Formula, Space group, Method, Volume [Å3/atom], experimental value
Sc4AlGa3, Cm, DFT (PBEsol), 19.2, -
BaCu2(PO4)2, P-1, DFT (r2SCAN), 12.4, -
C6H8N2O6, C2/c, r²SCAN+rVV10, 8.6, "volume 9.18 Å³/atom (123 K, diffraction)"
Ta2RuSi2, P4/mbm, PET-OMat-S (machine-learned potential), 15.2, -